HSE run on Be₂Si₂P₃As (P1), P1 order with 58% unlike pairs finished: mean atomic volume = 17.1 A^3/atom
MACE-MPA-0 (machine-learned potential) run on Ag₂NiSi (I4/mmm) finished: mean atomic volume = 14.9 A^3/atom
r²SCAN run on BiSc₄AsSe₂ (P2/m) finished: mean atomic volume = 22.1 A^3/atom
GFN1-xTB (tight binding) run on Ga3AlBP5 (R3m), -2.25% uniaxial strain along [11-20] finished: mean atomic volume = 20.0 A^3/atom
r²SCAN run on PbZn₃Te₄ (P4̄3m) finished: mean atomic volume = 33.0 A^3/atom
PET-MAD-S 1.6 (machine-learned potential) run on SnZnCs₂Te₄ (I4̄2m) finished: mean atomic volume = 38.7 A^3/atom
r²SCAN run on Ti₂Ca₅N₆ (P1̄) finished: mean atomic volume = 15.0 A^3/atom
r2SCAN+D4 run on yellow InCl finished: mean atomic volume = 30.2 A^3/atom; vs expt.: volume = 29.56 Å³/atom (diffraction)
r²SCAN run on Rh₃BaAs₂ (C2/m) finished: mean atomic volume = 19.9 A^3/atom
HSE06+D3 run on O1-NiO₂ finished: mean atomic volume = 10.1 A^3/atom
r²SCAN run on Zn15PdTe15 (Pmn21) finished: mean atomic volume = 28.0 A^3/atom
r²SCAN run on Mg4Au2In5 (P2/m) finished: mean atomic volume = 21.7 A^3/atom